- KCuSeBr$_{6}$ (C2): r2SCAN+rVV10 shifted to the HSE06 gap refractive index (589 nm, 20° from c) 2.61, refractive index n along [010] at λ = 589 nm 3.57, refractive index n at 11° from [100] (λ = 589 nm) 3.70
- SiH$_{2}$SeS (P1): r2SCAN+rVV10 shifted to the HSE06 gap refractive index (589 nm, 29° from c) 2.13, refractive index n at 13° from [100] (λ = 589 nm) 2.17, refractive index n at 5° from [010] (λ = 589 nm) 2.29
- Y6O5F8 (P21/c): r2SCAN shifted to the HSE06 gap refractive index n along [100] at λ = 589 nm 1.72, refractive index n along [010] at λ = 589 nm 1.75, refractive index n$_{c}$ at 589 nm 1.76
- magnesium tungstate (I4$_{1}$/amd): r2SCAN shifted to the HSE06 gap refractive index at 589 nm (E ⊥ c) 1.93, refractive index n$_{c}$ at 589 nm 1.99; vs measured: MgWO4 (P2/c): refractive index = 2.2027 (at 633 nm, greatest principal value, prism coupler), refractive index = 2.016 (at 1064 nm, middle principal value, prisms)
- C$_{5}$H$_{11}$Cl$_{2}$O$_{3}$V (P$\bar{1}$): r2SCAN+rVV10 shifted to the HSE06 gap refractive index n at 42° from [010] (λ = 589 nm) 1.77, refractive index (589 nm, 12° from c) 1.86, refractive index n at 25° from [100] (λ = 589 nm) 1.90
- C$_{14}$H$_{12}$N$_{4}$ (P$\bar{1}$): r2SCAN+rVV10 shifted to the HSE06 gap refractive index n at 26° from [100] (λ = 589 nm) 1.67, refractive index n at 33° from [010] (λ = 589 nm) 1.97, refractive index (589 nm, 26° from c) 2.04
- ordered La$_{2}$Se$_{0.5}$S$_{2.5}$ (Immm): r2SCAN+rVV10 shifted to the HSE06 gap refractive index n along [100] at λ = 589 nm 2.63, refractive index n along [010] at λ = 589 nm 2.68, refractive index n$_{c}$ at 589 nm 2.60
- ordered Rb$_{0.5}$Li$_{1.5}$S (C2/m): r2SCAN shifted to the HSE06 gap refractive index n along [010] at λ = 589 nm 1.94, refractive index n for 589 nm light polarised nearly normal to the b–c plane 1.94, refractive index (589 nm, 3° from c) 1.96
- CaYb(CN$_{2}$)Br$_{2}$ (Cm): r2SCAN shifted to the HSE06 gap refractive index (589 nm, 23° from c) 1.90, refractive index n along [010] at λ = 589 nm 1.91, refractive index n at 15° from [100] (λ = 589 nm) 2.16
- C$_{3}$H$_{18}$ClLaNO$_{13}$P$_{3}$ (Cc): r2SCAN+rVV10 shifted to the HSE06 gap refractive index n at 31° from [100] (λ = 589 nm) 1.61, refractive index n along [010] at λ = 589 nm 1.61, refractive index (589 nm, 56° from c) 1.63
- hexagonal bromide of Millon's base: r2SCAN+rVV10 shifted to the HSE06 gap refractive index at 589 nm (E ⊥ c) 2.25, refractive index n$_{c}$ at 589 nm 2.27
- (NH$_{4}$)$_{3}$P$_{3}$O$_{6}$N$_{3}$H$_{3}$·H$_{2}$O (P2$_{1}$): r2SCAN+rVV10 shifted to the HSE06 gap refractive index n$_{c}$ at 589 nm 1.57, refractive index n along [010] at λ = 589 nm 1.58, n(589 nm) for E ⊥ bc 1.58
- Pb$_{2}$(CN$_{2}$)Cl$_{2}$ (C2/m): r2SCAN shifted to the HSE06 gap refractive index (589 nm, 19° from c) 2.12, refractive index n along [010] at λ = 589 nm 2.17, refractive index n at 11° from [100] (λ = 589 nm) 2.59
- Ra3Mo2O6N2 (R-3m): r2SCAN shifted to the HSE06 gap refractive index at 589 nm (E ⊥ c) 2.02, refractive index n$_{c}$ at 589 nm 2.26
- NaBrF$_{6}$ (C2/m): r2SCAN+rVV10 shifted to the HSE06 gap refractive index n at 35° from [100] (λ = 589 nm) 1.75, refractive index n along [010] at λ = 589 nm 1.78, refractive index (589 nm, 47° from c) 1.81
- C$_{12}$H$_{16}$Cl$_{2}$N$_{2}$O (P$\bar{1}$): r2SCAN+rVV10 shifted to the HSE06 gap refractive index n at 51° from [100] (λ = 589 nm) 1.66, refractive index n at 34° from [010] (λ = 589 nm) 1.82, refractive index (589 nm, 39° from c) 1.90